{"compound": "SnThRb2Te4", "space_group": "P2/m", "method": "r2SCAN+rVV10", "energy above hull (E_hull) [meV atom⁻¹]": 6, "E_coh [eV/atom]": 3.85, "mass density [g/cm³]": 5.50, "formation enthalpy with spin-orbit coupling [eV/atom]": -1.153}
{"compound": "AuCoTe4", "space_group": "C2/m", "method": "r2SCAN+rVV10", "DOS at EF with SOC [per eV per atom]": 0.37}
{"compound": "Sc6WO12", "space_group": "R-3", "method": "PBEsol", "cell volume per atom [Å³/atom]": 11.2, "measured": "volume = 11.64 Å³/atom (diffraction)"}
{"compound": "NaFrSO4", "space_group": "P2_1/m", "method": "HSE06", "computed band gap [eV]": 6.36}